With r²SCAN, we obtain for the (101) surface plane of orthorhombic Ba(NO<sub>3</sub>)Cl (space group Pnma) (terminated by 3 O, with Ba beneath) an E<sub>surf</sub> of 0.37 J/m2.
Calculations on conduction electrons in orthorhombic Sc<sub>2</sub>Mo<sub>3</sub>Si<sub>4</sub> (space group Pnma) with r2SCAN + SOC (remark: The undoped crystal's own electrons and holes change the coefficient by 10 μV/K or more up to 10²¹ per cm³ at 300 K, up to 10²¹ at 600 K and up to 10²¹ at 900 K, and the second set's often at heavier doping and lower temperature too. Those values, of which some even have their sign reversed, hang on the overlap, and on giving electrons and holes the same relaxation time. HSE06 gives these bands no gap) yield a Seebeck coefficient (1e+18 cm⁻³ doping, 300 K) of 10 μV K⁻¹, a Seebeck coefficient (1e+19 cm⁻³ doping, 300 K) of 9 μV K⁻¹, a Seebeck coefficient (1e+20 cm⁻³ doping, 300 K) of -4 μV K⁻¹ and a Seebeck coefficient (1e+21 cm⁻³ doping, 300 K) of -59 μV K⁻¹.
Calculations on monoclinic NaCu(SO<sub>4</sub>)<sub>2</sub> (space group C2/m) with r²SCAN yield an average Bader volume per Na atom of 8.9 Å³, an average Bader volume per Cu atom of 7.6 Å³, an average Bader volume per S atom of 3.5 Å³ and an average Bader volume per O atom of 14.7 Å³.
With r²SCAN, we obtain for tetragonal Ba<sub>4</sub>Hf<sub>3</sub>O<sub>10</sub> (space group I4/mmm) a shear modulus of elasticity of 82 GPa and an E of 206 GPa.
Calculations on orthorhombic Zr<sub>5</sub>Co<sub>2</sub>Pd<sub>2</sub> (space group Cmce) with r²SCAN yield a net spin moment of 0.00 Bohr magnetons per atom.
Calculations on rhombohedral Ba<sub>2</sub>CuZn<sub>6</sub>Ga (space group R-3m) with r²SCAN yield an interband ε<sub>2</sub> at 0.5 eV of 84, an interband ε<sub>2</sub> at 0.75 eV of 64, an interband ε<sub>2</sub> at 1 eV of 39, an interband ε<sub>2</sub> at 1.25 eV of 29, an interband ε<sub>2</sub> at 1.5 eV of 29 and an interband ε<sub>2</sub> at 2 eV of 19.
With r2SCAN+rVV10, we obtain for cubic La<sub>4</sub>GaSe<sub>3</sub> (space group Pm-3m) a Ga-site V<sub>zz</sub> of 0.00 ×10²¹ V/m², a Se-site V<sub>zz</sub> of 3.32 ×10²¹ V/m² and an asymmetry parameter of the electric field gradient at Se of 0.00.
Calculations on the (100) surface of Li5MgNi2ScIrO10 (space group C2) with r²SCAN (remark: perhaps lowered by a distortion) yield an E<sub>surf</sub> of 1.72 J/m2.
With LDA, we obtain for cubic HfMoCo<sub>4</sub> (space group F-43m) a calculated electronic band gap of 0.00 eV.
With r2SCAN + SOC, we obtain for AgMn4Se8 (space group F-43m) a spin contribution to the magnetization of 0.52 T.
With HSE06, we obtain for trigonal EuFeTeO<sub>6</sub> (space group P-31c) a largest absolute integrated magnetization in any Eu atomic sphere of 5.92 μB and a largest absolute integrated magnetization in any Fe atomic sphere of 4.05 μB.
Calculations on tetragonal BaLa<sub>2</sub>ZnS<sub>5</sub> (space group I4/mcm) with HSE06 yield a calculated electronic band gap of 2.35 eV.
With r2SCAN+rVV10, we obtain for cubic Sr<sub>3</sub>AlO (space group Pm-3m) a relative change in magnetic moment per unit volumetric strain, (dM/M)/(dV/V) of 0.43 and a bulk modulus of elasticity of 44.4 GPa.
Calculations on a Pb-for-Bi substitution in α-Bi<sub>2</sub>O<sub>2</sub>(SeO<sub>3</sub>) (space group Aem2) with r2SCAN+rVV10, against HSE06's band edges yield a distance of the deepest charge transition level from the closer band edge of 1.14 eV, a donor ionization energy ΔE<sub>D</sub> from the conduction band edge of 2.92 eV and an acceptor ionization energy ΔE<sub>A</sub> from the valence band edge of 1.14 eV.
With r2SCAN+rVV10, we obtain for KLaTe4 (space group P4/nbm) a K 3p electron count per atom (filled states) of 6.0, a band center ε_3p − E<sub>VBM</sub> of occupied K states of -14.33 eV, a La 5d electron count per atom (filled states) of 1.9, a La 4f electron count per atom (filled states) of 0.2, a band center ε_4f − E<sub>VBM</sub> of occupied La states of -1.63 eV and a Te 5s electron count per atom (filled states) of 1.8.
With LDA, we obtain for cubic LiZrRhSi (space group F-43m) a calculated minimum direct band gap of 1.883 eV.
Calculations on rhombohedral Rh<sub>2</sub>Sn<sub>3</sub>S<sub>3</sub> (space group R-3) with r²SCAN yield a VB1–VB2 splitting of 0.86 eV.
Calculations on the (221) surface of La2GdSi2 (space group P4/mbm) with r²SCAN yield an E<sub>surf</sub> of 1.12 J/m2.
Calculations on the (01-11) surface plane of trigonal ordered Ge<sub>0.375</sub>Si<sub>0.625</sub> (space group P-3m1) with r2SCAN+rVV10 yield an E<sub>surf</sub> of 1.36 J/m2.
Calculations on Al5As4Sb (space group I-4) (-1.6% uniaxial strain along [001]) with r²SCAN yield a ⟨ε<sub>⊥</sub>⟩ of 0.528 %.
Calculations on trigonal SrY<sub>2</sub>Se<sub>3</sub> (space group P-3m1) with r2SCAN+rVV10 yield a ρ × λ (worst axis) of 74.7 ×10⁻¹⁶ Ω m².
Calculations on monoclinic Zn<sub>3</sub>Ta<sub>2</sub>O<sub>8</sub> (space group C2/c) with r²SCAN yield a calculated minimum direct energy gap of 4.24 eV. Experiment gives Zn3Ta2O8 (C2/c) a band gap of 4.5 eV (powder, UV-Vis diffuse reflectance).
With r²SCAN, we obtain for triclinic KGaAs<sub>2</sub>O<sub>7</sub> (space group P-1) a m<sub>e</sub>* of 0.46 m_e.
Calculations on tetragonal LaTiBN (space group P4/nmm) with HSE06 yield a mean density of states in a window of roughly ±0.2 eV centred on E<sub>F</sub> of 0.365 states/eV per atom, a spin polarization ratio near the Fermi energy of -22.36 % and a largest on-site spin moment of 1.201 μB.